Cs₂F₁₂Ra₂V₃ in R3̄ by r2SCAN+rVV10 => density 5.82 g/cm³, cohesive energy 4.98 eV/atom
B₇Cd₂Ni₇ in Pmmn by DFT-r2SCAN => density 7.75 g/cm³, energy above competing phases 19 meV/atom, cohesive energy 5.07 eV/atom, states at Fermi level 0.29 per eV per atom
FeO₄V in Cmmm by DFT-PBEsol (remark: doubtful) => largest spin moment on one atom 1.409 μB; vs experiment: FeO4V (P-1): ordered moment 4.51 μB (for Fe, the largest of three sites, along the ellipse's major axis, at 2 K, by neutron diffraction)
Al₁₂O₂₁Sr₈Te₂ in P1 by DFT-r2SCAN => theoretical band gap 1.82 eV
B2 CuSc by AM05 => density of states within about 0.4 eV of the Fermi level 0.820 states/eV per atom
TlHgTaS4 in I-4 by DFT-PBE => theoretical least direct gap 0.80 eV
Ge₃Nb₁₂Sn in Fm3̄ by DFT-r2SCAN => bulk modulus 180 GPa
B₂CoNb₂Rh in P2₁/m by DFT-r2SCAN => density 8.83 g/cm³, cohesive energy 6.46 eV/atom, states at Fermi level 0.69 per eV per atom
Ag₇Li in Fm3̄m by AM05 => lowest optical phonon at the zone centre (negative if imaginary) 59.01 cm⁻¹
CaCu₂Si₂ in I4/mmm by DFT-PBEsol => density 4.712 g/cm³, mean distance to the nearest neighbour 2.508 Å, lattice constant a 4.007 Å, lattice constant c 9.803 Å, mean distance from the Cu site to its 4 nearest neighbours 2.371 Å; vs experiment: a = 4.04, c = 10 Å (ThCr2Si2 type)
F₈Pd₃ in C2/m by DFT-r2SCAN => density 5.02 g/cm³, energy above competing phases 27 meV/atom, cohesive energy 3.19 eV/atom
Cu2V4O11 in C2/m by r2SCAN+rVV10 => density 4.60 g/cm³, energy above competing phases 35 meV/atom, cohesive energy 5.65 eV/atom, states at Fermi level 0.07 per eV per atom
C₃NbTa₂ in P3̄m1, neutral Nb_Ta, 24-atom cell by DFT-PBE => density of states within about 0.4 eV of the Fermi level 0.319 states/eV per atom
1:2 ordered perovskite Ba₃MgO₉Ta₂, gap: G0W0 by the Bethe-Salpeter equation (on r2SCAN's bands) => binding energy of the lowest singlet exciton by the Bethe-Salpeter equation 0.786 eV, height of the first bright exciton above the lowest singlet 283 meV, separation of the lowest singlet from the first that isn't dark 118 meV, total oscillator strength of the first bright exciton 1.43 per nm³, best-polarised oscillator strength of the first bright exciton 2.1 per nm³, height of the lowest singlet exciton above the lowest triplet 220.6 meV
L12 Cu₃Pd, +0.8% biaxial strain in the (001) plane by CHGNet 0.3.0 (machine-learned potential) (remark: without LO-TO splitting) => highest zone-center phonon frequency 190 cm-1
ZrSiO4 in I41/amd, at 10 GPa by PET-OMAD-S (machine-learned potential) => shear modulus (Hill average) 104.9 GPa, Young's modulus (Hill average) 276.9 GPa, elastic constant C11 470.0 GPa, elastic constant C12 91.76 GPa, elastic constant C13 175.3 GPa, elastic constant C33 501.3 GPa; vs experiment: ZrSiO4 (I41/amd) at ambient pressure: C11 423.7 GPa (ultrasonic pulse superposition and phase comparison); ZrSiO4 (zircon, I41/amd) at ambient pressure: shear modulus 109 GPa (single crystal, 298 K, isotropic average, nonmetamict), Young's modulus 195 GPa (298 K), C12 70.3 GPa, C13 149.5 GPa (single crystal, set iii of three), C33 490 GPa
Li₂RbSb in Fm3̄m by DFT-r2SCAN => formation energy -0.54 eV/atom
AsNb₃O₁₆Y₄ in C2 by r2SCAN+rVV10 => net magnetic moment 0.00 μB/atom
vacancy-ordered double perovskite Cl₆Cs₂Sn in Fm3̄m, at 1.5 GPa by HSE06@PBE => theoretical smallest direct gap 3.805 eV; vs experiment: Cl6Cs2Sn (vacancy-ordered double perovskite, Fm-3m) at ambient pressure: band gap 3.9 eV
LuAuGe in P63mc, +1.5% biaxial strain in the (0001) plane by DFT-PBE => theoretical band gap 0.00 eV
AsSTc in P1̄ by DFT-r2SCAN => net magnetic moment 0.00 μB/atom
clinopyroxene CaFeO₆Si₂ by DFT-r2SCAN => density 3.67 g/cm³, cohesive energy 6.11 eV/atom; vs experiment: density 3.65 g/cm³ (hedenbergite)
C₃Li₅S₂ in P3̄m1 by DFT-PBE => density 1.40 g/cm³, energy above competing phases 111 meV/atom, cohesive energy 4.48 eV/atom, states at Fermi level 0.16 per eV per atom
Ag₂Cl₆NaSb in R3̄ by r2SCAN+rVV10 => volume 25.1 Å³/atom